NiPtCu8 in P4/m ((001)-plane biaxial strain: +1.6%) was studied in PET-MAD-S 1.6 (machine-learned potential), where its lowest optical phonon at the zone centre (negative if imaginary) equals 104.5 cm⁻¹.
Within DFT (r2SCAN), KMgCuSe2 in P2/c is found to have a lowest optical phonon at the zone centre (negative if imaginary) of -39.16 cm⁻¹, a mean electronic relative permittivity of 4.391 and a long-wavelength refractive index (mean over directions) of 2.095.
Within DFT-PBEsol, BaCaZn2Ge2 in P-3m1 is found to have a lowest optical phonon at the zone centre (negative if imaginary) of 56.32 cm⁻¹.
Within rVV10, Y4Se3SCl4 in Fmm2 (applied [100]–[001] shear of +0.75%) is found to have a lowest optical phonon at the zone centre (negative if imaginary) of 58.73 cm⁻¹.
Within PET-OMat-S+D3(BJ) (machine-learned potential), Ga3PAs2 in I-4m2 is found to have a lowest optical phonon at the zone centre (negative if imaginary) of 63.70 cm⁻¹, a mean lattice thermal conductivity at 300 K of 27.80 W/(m K), a lattice thermal conductivity across the c axis at 300 K of 30.60 W/(m K), a lattice thermal conductivity along the c axis at 300 K of 22.19 W/(m K) and a mean lattice thermal conductivity at 300 K with a single isotope of each element of 28.30 W/(m K).
anatase titanium dioxide in I41/amd ((001)-plane biaxial strain: +0.8%) was studied in DFT-PBEsol, where its lowest optical phonon at the zone centre (negative if imaginary) equals 125.6 cm⁻¹, its mean lattice thermal conductivity at 300 K equals 8.457 W/(m K), its lattice thermal conductivity across the c axis at 300 K equals 10.09 W/(m K), its lattice thermal conductivity along the c axis at 300 K equals 5.200 W/(m K) and its mean lattice thermal conductivity at 300 K with a single isotope of each element equals 8.479 W/(m K). Experimentally, TiO2 (I41/amd) has a thermal conductivity of 13.9 W/(m K) (film, 345 nm, in the basal plane, 295 K, beam-offset time-domain thermoreflectance) and a thermal conductivity of 4.3 W/(m K) (film, 345 nm, along c, 295 K, time-domain thermoreflectance). Experimentally, TiO2 (anatase, I41/amd) has a thermal conductivity of 5.7 W/(m K) (300 nm polycrystalline sputtered film, through-thickness, electrical conductivity below 3 S/m, pulsed light heating thermoreflectance).
TiMoNiAu in P4mm was studied in SevenNet-l3i5 (machine-learned potential), where its lowest optical phonon at the zone centre (negative if imaginary) equals 76.22 cm⁻¹.
Within DFT (r2SCAN), dicopper tin trisulfide in Cc (ε_[001] = -1%, uniaxial) is found to have a lowest optical phonon at the zone centre (negative if imaginary) of 55.82 cm⁻¹.
Within r²SCAN+rVV10, Mo3SSe3Te2 in P3m1 (on the lattice of Zr3SSe3Te2) is found to have a lowest optical phonon at the zone centre (negative if imaginary) of 10.83 cm⁻¹.
LiBa2RuO6 in Fm-3m was studied in DFT-PBEsol, where its lowest optical phonon at the zone centre (negative if imaginary) equals 112.2 cm⁻¹, its electron-phonon coupling constant λ equals 0.218 and its electrons' mean free path at 300 K equals 5.393 nm.
Within MACE-MPA-0 (machine-learned potential), Ga4AlP4Sb in Imm2 ((001)-plane biaxial strain: -1%) is found to have a lowest optical phonon at the zone centre (negative if imaginary) of 66.23 cm⁻¹.
Sc2Zn3Al in Cm was studied in PET-OMAD-S (machine-learned potential), where its lowest optical phonon at the zone centre (negative if imaginary) equals 52.84 cm⁻¹.
C12H12CrO6 in R3 (at 1 GPa) was studied in HSE06+D3(BJ), where its lowest optical phonon at the zone centre (negative if imaginary) equals 79.27 cm⁻¹.
CaZrCo2 in P4/mmm (lattice fixed to that of CaZrIr2) was studied in DFT-PBEsol, where its lowest optical phonon at the zone centre (negative if imaginary) equals 99.17 cm⁻¹.
Within DFT-PBEsol, LaNi2Si in R-3m is found to have a lowest optical phonon at the zone centre (negative if imaginary) of 91.07 cm⁻¹.
Cr2Hf2C3 in R3m was studied in PET-OMat-S (machine-learned potential), where its lowest optical phonon at the zone centre (negative if imaginary) equals 99.58 cm⁻¹.